{"compound": "monoclinic MnFeSnF6", "space_group": "C2", "method": "MACE-MPA-0 (machine-learned potential)", "cell volume per atom [Å3/atom]": 15.9}
{"compound": "tetragonal Cs2NiO2", "space_group": "I4/mmm", "method": "r2SCAN", "cell volume per atom [Å3/atom]": 26.3}
{"compound": "tetragonal Ca2Rh3CuSn4", "space_group": "P-4m2", "method": "r2SCAN", "cell volume per atom [Å3/atom]": 21.4}
{"compound": "tetragonal InAsO4", "space_group": "I41/amd", "method": "vdW-DF-cx", "cell volume per atom [Å3/atom]": 12.6}
{"compound": "Ti3WIn2", "space_group": "P4/mmm", "method": "r2SCAN", "cell volume per atom [Å3/atom]": 18.0}
{"compound": "monoclinic Ba7Sc7F34", "space_group": "C2/m", "method": "r2SCAN", "cell volume per atom [Å3/atom]": 16.1}
{"compound": "monoclinic K4LiPu3O8", "space_group": "C2/m", "method": "r2SCAN+U", "cell volume per atom [Å3/atom]": 16.4}
{"compound": "tetragonal Ti2TaMn3", "space_group": "P4/mmm", "method": "r2SCAN", "cell volume per atom [Å3/atom]": 13.9}
{"compound": "tetragonal Fe4Rh4Pd5", "space_group": "I4/m", "method": "r2SCAN", "cell volume per atom [Å3/atom]": 14.0}
{"compound": "trigonal Ga2AlP3", "space_group": "P3m1", "method": "GFN1-xTB (tight binding)", "cell volume per atom [Å3/atom]": 22.1}
{"compound": "L12 TiPd3", "space_group": "Pm-3m", "system": "-3% uniaxial deformation along [111]", "observed": "unstrained TiPd3 (Pm-3m): volume = 13.94 Å³/atom (diffraction)", "method": "r2SCAN", "cell volume per atom [Å3/atom]": 14.5}
{"compound": "Mg2Ga2(CN2)5", "space_group": "P-1", "method": "r2SCANh", "cell volume per atom [Å3/atom]": 12.3}
{"compound": "monoclinic Ba5AlAt5", "space_group": "C2/m", "method": "r2SCAN+rVV10", "cell volume per atom [Å3/atom]": 50.2}
{"compound": "tetragonal SrGa6", "space_group": "P4/mmm", "method": "r2SCAN", "cell volume per atom [Å3/atom]": 20.9}
{"compound": "triclinic C12H11Fe2NO8S2", "space_group": "P-1", "method": "r2SCAN+rVV10", "cell volume per atom [Å3/atom]": 11.6}
{"compound": "rhombohedral NiAu3Bi8", "space_group": "R-3", "method": "r2SCAN+rVV10", "cell volume per atom [Å3/atom]": 26.5}
{"compound": "monoclinic Mg4Ag3Zn2", "space_group": "C2/m", "method": "r2SCAN", "cell volume per atom [Å3/atom]": 17.6}
{"compound": "theta-TaN", "observed": "volume = 10.78 Å³/atom (diffraction)", "method": "r2SCAN", "cell volume per atom [Å3/atom]": 10.8}
{"compound": "triclinic KTaS4", "space_group": "P1", "method": "HSEsol", "cell volume per atom [Å3/atom]": 28.1}
{"compound": "orthorhombic LiCaCu2Al2", "space_group": "Cmmm", "method": "PBEsol", "cell volume per atom [Å3/atom]": 17.1}
{"compound": "tetragonal AgAlSe2", "space_group": "P-4m2", "observed": "AgAlSe2 (I-42d): volume = 23.83 Å³/atom (diffraction)", "method": "r2SCAN+SOC", "cell volume per atom [Å3/atom]": 24.5}
{"compound": "Ca4Pd3", "space_group": "C2/c", "method": "r2SCAN", "cell volume per atom [Å3/atom]": 25.5}
{"compound": "monoclinic Sr2Ag3In", "space_group": "Cm", "system": "pressurized to 3 GPa", "method": "r2SCAN", "cell volume per atom [Å3/atom]": 25.0}
{"compound": "orthorhombic Pt6Cu5As", "space_group": "Immm", "method": "r2SCAN", "cell volume per atom [Å3/atom]": 13.8}
{"compound": "orthorhombic La2Cr2B3", "space_group": "Pmma", "method": "r2SCAN", "cell volume per atom [Å3/atom]": 19.0}
{"compound": "Sc6As2SeS3", "space_group": "C2/m", "method": "r2SCAN", "cell volume per atom [Å3/atom]": 19.1}
{"compound": "monoclinic ordered Zr0.75Ti0.25N", "space_group": "C2/m", "method": "r2SCAN", "cell volume per atom [Å3/atom]": 11.5}
{"compound": "triclinic C17H13CoN2Se2", "space_group": "P-1", "method": "r2SCAN+rVV10", "cell volume per atom [Å3/atom]": 10.5}
{"compound": "face-centered cubic Pd", "system": "+1.6% uniaxial deformation along [111]", "observed": "unstrained Pd (Fm-3m): volume = 14.71 Å³/atom (diffraction)", "method": "MACE-MPA-0 (machine-learned potential)", "cell volume per atom [Å3/atom]": 15.6}
{"compound": "orthorhombic BaCaPb", "space_group": "Pnma", "system": "-0.5% equibiaxial strain in (100)", "method": "SevenNet-l3i5+D3(BJ) (machine-learned potential)", "cell volume per atom [Å3/atom]": 37.8}
{"compound": "orthorhombic FeIrSi", "space_group": "Pnma", "method": "r2SCAN", "cell volume per atom [Å3/atom]": 13.7}
{"compound": "hexagonal YCo3Ni2", "space_group": "P6/mmm", "method": "PET-OMat-S (machine-learned potential)", "cell volume per atom [Å3/atom]": 13.6}